CuBaTeO<sub>4</sub> (Cc)
functional: r2SCAN+rVV10
magnetization M: 0.00 μ_B/atom

AgTe<sub>3</sub> (P4/mmm)
functional: r2SCAN+rVV10
magnetization M: 0.00 μ_B/atom

zinc-blende ZnO, +0.75% biaxial strain parallel to (001)
functional: PW91
calculated direct gap E<sub>g</sub>,dir: 0.686 eV
expt.: unstrained ZnO (zinc blende, F-43m): band gap 3.27 eV

TiGeO<sub>3</sub> (R-3)
functional: r2SCAN
calculated Kane energy parameter of the lowest vertical band-to-band transition: 0.68 eV

NaCl-type LiI
functional: PBE
bulk modulus: 20 GPa
expt.: bulk modulus 16.8 GPa (piston volume)

Na2SrZnSb2 (Pmc21)
functional: r2SCAN+rVV10
static dielectric constant κ: 20.0

rock-salt ZrN (Fm-3m)
functional: WC
Hill-averaged Poisson ratio: 0.251
longitudinal sound velocity v<sub>l</sub> (polycrystalline): 8.125 km s⁻¹
isotropic aggregate V<sub>S</sub>: 4.688 km s⁻¹
elastic Debye temperature θ<sub>D</sub>: 678.4 K
expt.: Poisson's ratio 0.25, Debye temperature 515 K (calorimetric, heat capacity)

CuRb<sub>2</sub>F<sub>4</sub> (Cmce)
functional: r2SCAN
calculated density: 4.32 g/cm³
energy above the convex hull of competing phases: -28 meV/atom
cohesive energy per atom: 3.82 eV/atom